Computed values

[r²SCAN] Ni5CuIn2 in Pbam: Drude plasma frequency = 3.56 eV, √⟨v_F²⟩ = 3.18 ×10⁵ m/s, resistivity–mean free path product (ρλ) = 15.4 ×10⁻¹⁶ Ω m², minimum plasma energy ħω_p = 3.34 eV, maximum plasma energy ħω_p = 3.71 eV, ρλ product along the best axis = 14.5 ×10⁻¹⁶ Ω m²
[r²SCAN] kononovite (NaMg(SO₄)F), (130) facet, outermost layer 2 O, subsurface OF: filled surface-state level above E_v = 0.80 eV, lowest empty surface level below the bottom of the conduction band = 0.48 eV, half the trace of the surface stress tensor (tensile positive) = 0.5 N/m
[r²SCAN] Hf₂Ti₄C₃S₃ in C2/c: volume = 13 Å³/atom
[r²SCAN] CoNi₂CuAl₄ in R3̄m: log-log slope of magnetic moment versus volume = 2.46, bulk modulus = 162 GPa
[LDA] Nb₂MoCu in P4/mmm: average DOS within approximately ±0.2 eV of the Fermi level = 0.783 states/eV per atom, mean Fermi velocity ⟨v_F⟩ = 3.524 10⁵ m/s
[r²SCAN] Ca₂AgCoN₂ in Pmmm: mean combined spin moment of each Co atom and the polarization it induces = 1.34 μ_B
[r²SCAN+rVV10] Ba4PHS2 in Imma: volume = 32 Å³/atom
[r²SCAN+rVV10] Na₂Ca₃PaTe₆ in C2/m: Pa–Te nearest-neighbor distance = 3.09 angstrom, Ca–Te nearest-neighbor distance = 3.14 angstrom, Na–Te nearest-neighbor distance = 3.19 angstrom
[r²SCAN] Ba₃ZnAl₄ in Pmmn: ε_2^inter(0.5 eV) = 17, ε_2^inter(0.75 eV) = 15, ε_2^inter(1 eV) = 23, ε_2^inter(1.25 eV) = 24, ε_2^inter(1.5 eV) = 22, ε_2^inter(2 eV) = 19
[r²SCAN] KYB12 in Fm-3m: ε_2^inter(3 eV) = 8.1, ε_2^inter(5 eV) = 7.6
[r²SCAN+U] YVF₅ in C2/c: ΔE_f = -3.8 eV atom⁻¹
[r²SCAN] TaMnAl₂ in P4mm: unscreened Drude ħω_p = 3.02 eV, smallest principal Drude plasma energy ħω_p = 2.42 eV, lowest plasmon energy = 19.59 eV, solar absorptance at zero transmittance = 48 %, luminous transmittance T_lum for a 10 nm thin film = 15 %, bandwidth of hyperbolic dispersion = 0.00 eV
[r²SCAN] La₂Rh₄SnAs₃ in P4̄m2: Fermi-level density of states g(E_F) in the presence of SOC = 0.72 per eV per atom
[r²SCAN+rVV10] HfZr₃S₈ in R3̄m, temp. 300 K: lattice thermal conductivity (k_L) = 7.5 W/mK, phonon thermal conductivity of the isotopically pure crystal = 7.5 W/mK, lattice thermal conductivity including grain-boundary scattering (100 nm grains) = 3.7 W/mK, lattice thermal diffusivity α_L = 4.7 mm²/s, isochoric heat capacity per unit volume = 1.60 MJ/(m³ K), anharmonic linewidth/frequency (heat-capacity-weighted, %) = 4.5
[r²SCAN] Sr₂GaTaO₆ in I4/m: volume = 12 Å³/atom [experimental value: volume 12.27 Å³/atom (298 K, diffraction)]
[HSE06] Ag₂CrH₂F₈ in C2/m: largest absolute integrated magnetization in any Cr atomic sphere = 2.32 μ_B, largest absolute integrated magnetization in any Ag atomic sphere = 0.30 μ_B
[r²SCAN] CsUTiTe5 in Pmma, +1.6% biaxial strain in the (001) plane: volume = 36 Å³/atom
[PET-OMat-S (machine-learned potential)] Mg₂AlSi in Amm2: lowest zone-center optical phonon frequency (negative if imaginary) = 138.9 cm^-1
[r²SCAN] La₄W₃N₁₀ in I4/mmm: real part of the relative permittivity at 633 nm = 11, ε″(633 nm) = 7.8
[r²SCAN] ABW-type LiZnAsO₄·H₂O: elastic stiffness constant C11 = 70.6 GPa, elastic stiffness constant C12 = 33.5 GPa, elastic stiffness constant C13 = 19.2 GPa, elastic stiffness constant C22 = 56.4 GPa, elastic stiffness constant C23 = 14.2 GPa, elastic stiffness constant C33 = 66.5 GPa
[PET-MAD-S 1.6 (machine-learned potential)] (112̄0) FrYO₂ surface in P6₃/mmc, t_film = 8.9 Å: surface energy per unit area = 0.5 J m⁻²
[rSCAN] Cs2Rb2Au2AsP in Pm (remark: doubtful: it includes the strain energy of another functional's geometry): ΔE_mix vs. Ama2 CsRbAuP and Ama2 CsRbAuAs = 0.021 meV atom⁻¹
[r²SCAN+rVV10] CrFe₃As₃ in C2/m: volume = 15 Å³/atom
[derived from a search for surface states (r²SCAN+rVV10)] Ag₂Al₂Te₃Se in C2 (remark: may differ on a face or cut of like energy): fraction of the bulk semilocal band gap retained at the surface = 100 %